DFT results

| formula | symmetry | system | method | remark | B<sub>0</sub> [GPa] | measured |
|---|---|---|---|---|---|---|
| tetragonal YPd<sub>5</sub>Sb | #123 | - | r2SCAN | - | 136 | - |
| orthorhombic Ba<sub>3</sub>Pb<sub>2</sub>(BO<sub>3</sub>)<sub>3</sub>Cl | #20 | - | r2SCAN | - | 55 | - |
| trigonal GeSi<sub>2</sub>C<sub>2</sub>Sn | #156 | - | PBEsol | - | 119 | - |
| hexagonal C<sub>3</sub>Si<sub>3</sub>N<sub>8</sub> | #174 | - | PET-OMAD-S (machine-learned potential) | - | 256 | - |
| cubic Ca<sub>2</sub>MgAl | #225 | - | r2SCAN | - | 34 | - |
| C40 niobium disilicide | - | - | r2SCAN | - | 184 | bulk modulus = 191.5 GPa (single crystal, resonant ultrasound spectroscopy) |
| cubic Y<sub>2</sub>Rh<sub>6</sub>C | #225 | - | r2SCAN | - | 192 | - |
| monoclinic KBrCl | #12 | - | r2SCAN+rVV10 | - | 15 | - |
| Y6FeSb2 | P-62m | - | r2SCAN+rVV10 | - | 63 | - |
| orthorhombic FeIr<sub>3</sub> | #65 | - | r2SCAN | - | 313 | - |
| tetragonal MgZrZn | #129 | - | PET-MAD-S 1.6 (machine-learned potential) | doubtful: it relaxed to a cell whose proportions differ from the given one's by over 8% | 64 | - |
| hexagonal MgRhB | #180 | - | r2SCAN | - | 172 | - |
| tetragonal LiCrGeO<sub>4</sub> | #91 | - | r2SCAN+U | - | 169 | - |
| monoclinic ZnRuPt<sub>3</sub> | #13 | superlattice period 2 + 2 | SevenNet-0 (machine-learned potential) | - | 201 | - |
| tetragonal LaNpO<sub>4</sub> | #123 | - | r2SCAN+U | - | 190 | - |
| LaBiO2S | P21/m | - | r2SCAN | - | 74 | - |